When triclinic C13H11N3O (P-1, triclinic) is calculated with r2SCAN+rVV10, the H–N nearest-neighbor distance is 1.04 angstrom, the C–H nearest-neighbor distance is 1.08 angstrom, the C–N nearest-neighbor distance is 1.16 angstrom, the C–O nearest-neighbor distance is 1.25 angstrom and the C–C nearest-neighbor distance is 1.39 angstrom.

When Sr2AuAl3 (Fmmm) is calculated with DFT (r2SCAN), the D(E_F) with spin-orbit interaction is 0.56 per eV per atom.

When Mg6AgIn3 (P21/m) is calculated with r2SCAN+rVV10, the magnetic moment per atom is 0.0 Bohr magnetons per atom.

When monoclinic NaNiAl3Cl12 (P21/c, monoclinic) is calculated with r2SCAN+U+rVV10, the electric field gradient V_zz at Na is -0.39 ×10²¹ V/m², the electric field gradient asymmetry η at the sodium nucleus is 0.48, the magnitude of e²qQ/h at the Na site is 0.971 MHz, the highest Na NQR frequency is 0.504 MHz, the electric field gradient V_zz at Ni is -1.23 ×10²¹ V/m² and the electric field gradient asymmetry η at the nickel nucleus is 0.85.

We ran DFT (r2SCAN) on cubic NbMo2Cr (F-43m, cubic) and found that its unscreened Drude ħω_p is 5.83 eV, its lowest-energy plasmon is 11.04 eV, its −Re(ε)/Im(ε) at a wavelength of 633 nm is 0.11, its percentage of solar radiation absorbed by an opaque slab is 35 %, its fraction of daylight transmitted by a 10-nm-thick film is 13 % and its mean interband ε″ (800–2500 nm) is 47.

We ran DFT (r2SCAN) on rhombohedral Fe6Si (R-3m, rhombohedral) and found that its volume magnetization μ_0M is 2.15 T and its electron spin polarisation at ε_F is -45 %.

When hexagonal Zr6MnSe2 (P-62m, hexagonal) is calculated with DFT (r2SCAN), the electric field gradient V_zz at Mn is 0.16 ×10²¹ V/m², the electric field gradient asymmetry η at the manganese nucleus is 0.00, the magnitude of e²qQ/h at the Mn site is 1.29 MHz, the highest Mn NQR frequency is 0.386 MHz, the electric field gradient V_zz at Se is -4.18 ×10²¹ V/m² and the electric field gradient asymmetry η at the selenium nucleus is 0.00.

We ran strained cells' levels (r2SCAN, without spin-orbit coupling) on monoclinic Mg6Se5S (C2/m, monoclinic) and found that its electron deformation potential is 1.4 eV.

We ran DFT (r2SCAN) on Ba5Pd2 (C2/c) and found that its ρλ figure of merit along the worst transport axis is 78.2 ×10⁻¹⁶ Ω m².

We ran r2SCAN+rVV10 with HSE06 band edges on the polar orthorhombic hafnia-type HfO2(210)/Y(0001) interface and found that its barrier height Φ_Bn is 1.40 eV.

When a neutral O vacancy in CaTi4(PO4)6 (R-3) (site 18f at 0.07 0.21 0.69, O-rich) is calculated with DFT (r2SCAN), the energy of formation is 4.5 eV.

When a vanadium atom occupying a Be lattice site in zinc-blende beryllium monosulfide (F-43m, cubic) is calculated with r2SCAN with HSE06 band edges, the full width at half maximum of the emission band at 300 K for hole capture at charge 0 is 0.40 eV.

We ran DFT (r2SCAN) on hexagonal Y3Mg7Ru (P63/mmc, hexagonal) and found that its SC transition temperature (mu star = 0.10) is 0.00 K and its SC transition temperature (mu star = 0.16) is 0.00 K.

We ran DFT (r2SCAN) on orthorhombic TaCoNi2 (Cmcm, orthorhombic) and found that its max. atomic moment is 1.04 Bohr magnetons, its volume magnetization μ_0M is 0.00 T, its spin polarization ratio at the Fermi energy (absolute value) is 0.00 % and its FM stabilisation energy against the most favourable competing order is -31 meV per magnetic atom.

When triclinic C5H10N7NaO2 (011) (P-1, triclinic) (outermost layer H (out of NaC3H2N), subsurface H (out of CH2), H (out of HN), CO (out of CNO), N, H, N (out of CNO), N (out of HN), CH (out of CH2), NaC3HN (out of NaC3H2N) and HN, from the bulk band edges) is calculated with r2SCAN+rVV10, the surface EA is 1.8 eV.

We ran DFT (r2SCAN) on tetragonal SrCu2GeP (I4mm, tetragonal) and found that its abs. cross section per particle volume (small sphere in water, 400–700 nm) is 14 μm²/μm³ and its abs. cross section per particle volume (small sphere in water, 700–1350 nm) is 10 μm²/μm³.

When hexagonal TaNiIr (P63/mmc, hexagonal) is calculated with DFT (r2SCAN), the shear modulus of elasticity is 108 GPa, the modulus of elasticity is 288 GPa, the negative ratio of transverse to axial strain is 0.33, the ρ_calc is 17.1 g/cm^3, the bulk modulus (K) is 290 GPa and the universal elastic anisotropy (A_U) is 0.73.

When rhombohedral SnP2S6 (R3, rhombohedral) is calculated with B3LYP (remark: it relaxed far from the starting structure), the calculated E_gap is 2.5 eV. In experiments on it, the band gap is 2.3 eV (layered rhombohedral R3, single crystal, UV-Vis-NIR transmission).

When cubic ordered TiRhSb0.75As0.25 (P-43m, cubic) is calculated with DFT (r2SCAN), the calculated E_gap is 0.9 eV.

We ran DFT (r2SCAN) on triclinic ordered Ba2SiSe1.5S2.5 (P1, triclinic) and found that its ρ_calc is 4.165 g/cm^3, its average distance from each atom to its closest neighbor is 2.454 angstrom, its a is 6.674 angstrom, its b-axis length is 6.985 angstrom, its unit-cell parameter c is 9.082 angstrom and its average Se nearest-neighbor distance is 2.264 angstrom.

We ran a learned potential, quasi-harmonic to first order, on a structure that the potential relaxed and DFT didn't on tetragonal ZrRh4Ir (P4/mmm, tetragonal) and found that its mean linear thermal expansivity at 300 K calculated with a machine-learned force field (MLFF) is 7.5 ppm/K, its mean linear thermal expansion coefficient from 300 to 1000 K predicted by a machine-learning potential is 7.8 ppm/K, its mean Grüneisen constant at 300 K using a machine-learned force field is 2.13, its MLIP-predicted isochoric thermal pressure coefficient at 300 K is 5.70 MPa/K, its linear thermal expansion coefficient along the a axis at 300 K from a machine-learning potential is 7.9 ppm/K and its linear thermal expansion coefficient along the b axis at 300 K from a machine-learned potential is 7.9 ppm/K.

When rhombohedral Co3Ga4 (R-3m, rhombohedral) is calculated with DFT (r2SCAN), the F_vib including zero-point energy at 50 K is 34 meV atom⁻¹, the F_vib including zero-point energy at 100 K is 31 meV atom⁻¹, the F_vib including zero-point energy at 200 K is 15 meV atom⁻¹, the F_vib including zero-point energy at 298 K is -11 meV atom⁻¹, the F_vib including zero-point energy at 600 K is -135 meV atom⁻¹ and the F_vib including zero-point energy at 1000 K is -359 meV atom⁻¹.

We ran PET-OMAD-S (machine-learned potential) on V4CrFe (P4/mmm) (+1% biaxial strain in the (001) plane) and found that its lowest optical-branch frequency at the BZ center (negative for an imaginary mode) is 110.1 1/cm.

When monoclinic Mg3Ta2O8 (001) (C2/c, monoclinic) (outermost layer Mg, subsurface O, from the bulk band edges) is calculated with DFT (r2SCAN), the surface EA is 2.6 eV.